La2YAl2 (space group Immm) / r2SCAN / La 5d partial density of states at the Fermi level per eV per La atom 0.71 / La 4f partial density of states at the Fermi level per eV per La atom 0.065 / Y 4d partial density of states at the Fermi level per eV per Y atom 0.59 / Al 3p partial density of states at the Fermi level per eV per Al atom 0.27
Li₂InHP₂O₈ (space group P2₁, no. 4) / r2SCAN / B0 93 GPa
La3Mg2In (space group Cmmm) / r2SCAN / C11 81.0 GPa / C12 4.5 GPa / C13 33.1 GPa / C22 73.6 GPa / C23 31.7 GPa / C33 52.2 GPa
α-strontium metasilicate / PBE0 / volume 15 Å3/atom; vs experimental value: volume 14.87 Å³/atom (293 K, diffraction)
Ta₂CrSe₂S₄ (space group R3m, no. 160) / r²SCAN+rVV10 / logarithmic volume derivative of the magnetic moment 0.57 / bulk modulus B 36.0 GPa
Rh₃Sm₇ (space group P6₃mc, no. 186) / r2SCAN / net magnetic moment excluding 4f moments 0.43 μB per formula unit / magnetization excluding 4f moments 0.019 T
FrSrF3 (space group Pm-3m) / r2SCAN / volume 22 Å3/atom
BiY₂ (space group Pnma, no. 62) / r²SCAN+rVV10 / ρλ along the worst axis 83.8 ×10⁻¹⁶ Ω m² / transport spin polarization 35 %
Hf2Ru (space group P-3m1) / optB88-vdW / formation energy -0.3 eV/atom
Au₆Ca₂Ge₃ (space group P6̄2m, no. 189) / r2SCAN / C11 122 GPa / C12 84.7 GPa / C13 51.9 GPa / C33 120 GPa / C44 10.3 GPa
Zn₄Co (space group P2₁3, no. 198) / r²SCAN+rVV10 / volume 13 Å3/atom
Ba3Cu2Fe2O5Se2 (space group I4/mmm) / r2SCAN / AFM ordering temperature (TN) 565 K / magnetic ordering temperature in the mean-field approximation 1270 K / asymptotic Curie temperature -1440 K / total magnon bandwidth W_mag 134 meV / maximum magnon velocity 47 km s⁻¹
LaIrIn3 (space group I4mm) / PBEsol / electronic DOS in a window of about ±0.2 eV centered on the Fermi energy 0.583 states/eV per atom / Hill-averaged shear modulus GH 21.93 GPa / isotropic Young's modulus in the Voigt–Reuss–Hill (VRH) scheme 60.28 GPa / C11 100.8 GPa / C12 72.86 GPa / C13 66.63 GPa
disodium hydrogen phosphite (Na₂HPO₃) (space group P2₁/c, no. 14), at T = 300 K / r2SCAN / lattice thermal conductivity κL of an individual 100 nm crystallite along the a axis 1.7 W/m·K / lattice thermal conductivity κL of an individual 100 nm crystallite along the b axis 1.4 W/m·K / single-grain lattice thermal conductivity κl (c axis, 100 nm grain) 1.8 W/m·K
Fe₂Ca₂C₃ (space group C2/m, no. 12) / r2SCAN / net magnetization 0.0 μB per atom
Mg2NiCuSnSb (space group R3m) / r²SCAN+rVV10 / energy width of the hyperbolic regime 0.00 eV / chroma 24 / CIE L* 57 / colour coordinate a* 19 / CIELAB yellow-blue coordinate b* -15 / minimum principal-axis plasma energy ħω_p,min 5.77 eV